First-principles data

crystal	space group	case	theory	remark	result	experimental value
hexagonal RuZrSi	P-62m	-	r2SCAN meta-GGA	-	electrons per atom (filled shells, Zr 4d) 3.0; band centre from the Fermi level (filled shells, Zr 4d) -2.82 eV; electrons per atom (filled shells, Ru 4d) 7.4; band centre from the Fermi level (filled shells, Ru 4d) -2.75 eV; electrons per atom (filled shells, Si 3p) 2.9; band centre from the Fermi level (filled shells, Si 3p) -3.65 eV	-
tetragonal AuPd2Zr	I4/mmm	-	r2SCAN meta-GGA	-	resistivity times mean free path along worst axis 16.9 ×10⁻¹⁶ Ω m²	-
EuMnSbF	Pmmn	-	HSE06 hybrid DFT	-	net moment 0.00 μB per atom	-
LaP2	Cc	holes	r2SCAN + SOC	The undoped crystal's own electrons and holes change the coefficient by 10 μV/K or more up to 10¹⁸ per cm³ at 600 K and up to 10¹⁹ at 900 K, and the second set's often at heavier doping and lower temperature too. Those values, of which some even have their sign reversed, hang on the gap, and on giving electrons and holes the same relaxation time. r2SCAN usually makes a gap too narrow. HSE06 gives these bands a gap of 1.02 eV	Seebeck coefficient at 900 K (doping 1e+18 per cm³) -266 μV/K; Seebeck coefficient at 900 K (doping 1e+19 per cm³) 344 μV/K; Seebeck coefficient at 900 K (doping 1e+20 per cm³) 289 μV/K; Seebeck coefficient at 900 K (doping 1e+21 per cm³) 128 μV/K	-
monoclinic AgLiBr3	Cc	-	r2SCAN+rVV10	-	field gradient Vzz (Li) 0.03 ×10²¹ V/m²; field gradient Vzz (Ag) -3.35 ×10²¹ V/m²; field gradient's asymmetry (Ag) 0.33	-
K8OI3Br3	R-3m	-	r2SCAN+rVV10	-	energy above hull 40 meV/atom; cohesive energy 2.96 eV/atom; density 2.66 g/cm³; formation energy with spin-orbit coupling -1.683 eV/atom	-
triclinic C24H24Cl6Cu2N4O8	P-1	(010)-oriented surface, terminated by H (out of CH2), with H (out of CH), C (out of CH2), H (out of CH), Cl (out of HCl), CO (out of C3OH), half a layer of H, Cl (out of N2Cl) and C beneath, from the bulk band edges	HSE06 hybrid DFT	-	surface ionization energy 7.11 eV	-
Ti2Ni2Sn	P42/mnm	-	r2SCAN meta-GGA	-	permittivity at 633 nm (ε1) -1.8; permittivity at 633 nm (ε2) 27	-
monoclinic C13H9FN2O4	P21	-	r2SCAN+rVV10	-	energy above hull 237 meV/atom; cohesive energy 5.30 eV/atom; density 1.67 g/cm³	-
RbMnBi	P4/nmm	-	WC	not the ground state	density of states within about 0.2 eV of the Fermi level 0.693 states/eV per atom; spin polarisation near the Fermi level -33.78 %; largest spin moment on one atom 3.878 μB; orbital moment of the most magnetic element 0.080 μB	ordered moment 4.24 μB (powder, for Mn, 4.2 K, neutron diffraction)
LuBi2O4Br	P4/mmm	-	r2SCAN meta-GGA	-	bulk modulus 77 GPa	-
LaOF	P4/nmm	-	r2SCAN+rVV10	-	volume 15.7 Å³ per atom	LaOF (R-3m): volume 15.96 Å³/atom (diffraction)
hexagonal Ru3PdCo12	P-6m2	-	r2SCAN meta-GGA	-	density of states within about 0.4 eV of the Fermi level 0.912 states/eV per atom; spin polarisation near the Fermi level -38.20 %; largest spin moment on one atom 1.950 μB	-
rhombohedral CrFeBi2O6	R3	at 300 kelvin	r2SCAN+U	-	median free path (heat carriers) 53 nm; median speed (heat carriers) 2.5 km/s; median lifetime (heat carriers) 18 ps	-
orthorhombic Pd2GeO6	Pnnm	-	r2SCAN meta-GGA	-	energy above hull 47 meV/atom; cohesive energy 4.09 eV/atom; density 6.78 g/cm³	-
tetragonal Pt2LaB2C	I4/mmm	-	r2SCAN meta-GGA	-	interband ε2 (3 eV) 13; interband ε2 (5 eV) 7.1	-
orthorhombic CuNa2CsCl4	Cmcm	-	r2SCAN+rVV10	-	nearest neighbours (Cu–Cl) 2.29 Å; nearest neighbours (Na–Cl) 2.77 Å; nearest neighbours (Cs–Cl) 3.38 Å	-
monoclinic Nb2S	C2/m	(001)-oriented surface	r2SCAN meta-GGA	-	surface energy 0.89 J/m²	-
cubic In2AuNa3	Fd-3m	-	r2SCAN meta-GGA	-	absorption of a small sphere in water (400 to 700 nm) 22 μm²/μm³; absorption of a small sphere in water (700 to 1350 nm) 5.5 μm²/μm³	-
orthorhombic PdCu5Y2Ba4O14	Pmmm	-	r2SCAN+U	-	states at the Fermi level per eV per atom of its element (Ba 5d) 0.034; states at the Fermi level per eV per atom of its element (Y 4d) 0.007; states at the Fermi level per eV per atom of its element (Cu 3d) 0.18; states at the Fermi level per eV per atom of its element (Pd 4d) 0.91; states at the Fermi level per eV per atom of its element (O 2p) 0.36	-
triclinic C14H12MnN2O4S	P-1	-	r2SCAN+rVV10	-	mean spins with what they induce (Mn) 5 μB	-
orthorhombic MgSe2O5	Pbcn	Mg-site vacancy (V_Mg)	r2SCAN with HSE06 band edges	-	emission width at 300 K (electron capture at charge -1) 0.72 eV	-
chalcopyrite-type LiPN2	-	p-type carriers	r2SCAN + SOC	-	Seebeck coefficient at 900 K (doping 1e+18 per cm³) 825 μV/K; Seebeck coefficient at 900 K (doping 1e+19 per cm³) 627 μV/K; Seebeck coefficient at 900 K (doping 1e+20 per cm³) 430 μV/K; Seebeck coefficient at 900 K (doping 1e+21 per cm³) 239 μV/K	-
Fd-3m SrPd2 (100) with a Fm-3m InTe (100) overlayer	-	-	r2SCAN+rVV10	-	work of separation 1.61 J/m²; shortest distance across 2.59 Å; contact potential 1.95 eV	-
CsCl-type TlBr	-	-	r2SCAN+rVV10	-	mean Bader basin volume (Tl) 28.8 Å³; mean Bader basin volume (Br) 32.7 Å³	-
cubic SnCs2Br6	-	-	HSE06 hybrid DFT	-	electronic permittivity 3.32; refractive index 1.82; birefringence 0.000; reflectance below the gap 0.085; electronic polarisability 32.6 Å³ per formula unit	-
CaIr2P2	P3221	elements: metals	r2SCAN meta-GGA	another defect is cheaper	energy of the cheapest swap of two unlike atoms 5.98 eV	-
orthorhombic CuCeSrSe2S	Cmcm	-	r2SCAN+rVV10 shifted to the HSE06 gap	-	refractive index at long wavelengths 2.37; electronic permittivity 5.60; refractive index at 589 nm 2.47; birefringence at long wavelengths 0.063; birefringence at 589 nm 0.073; onset of direct absorption at 1 per μm 2.91 eV	-
amorphous Si–N (42.9 at.% Si and 57.1 at.% N)	-	Ni interstitial (Ni_i), mean value for the sites sampled	HSE06 hybrid DFT	this method missed its lab check in oxides; a learned potential made the glass	vertical level above valence band (charge +2 to +1) 1.82 eV; vertical level below conduction band (charge +2 to +1) 2.39 eV; vertical level above valence band (charge +1 to +2) 0.20 eV; vertical level below conduction band (charge +1 to +2) 4.03 eV; vertical level above valence band (charge 0 to +1) 0.67 eV; vertical level below conduction band (charge 0 to +1) 3.54 eV	-
hexagonal CdKCO3F	P-6c2	neutral O-site vacancy (V_O), supercell of 42 atoms	r2SCAN meta-GGA	-	mean outward shift of the defect site's first shell of neighbours -0.234 Å; largest shift of a host atom 0.676 Å	-
rhombohedral BaGe7P12	R-3	(11-20)-oriented surface, terminated by half a layer of BaGe, with P beneath, from the bulk band edges	HSE06 hybrid DFT	-	surface electron affinity 3.18 eV	-
orthorhombic BaO3	Aea2	(010)-oriented surface, O-terminated, with BaO beneath	r2SCAN meta-GGA	-	filled surface states above valence top 0.14 eV; tensile surface stress averaged over directions 0.7 N/m	-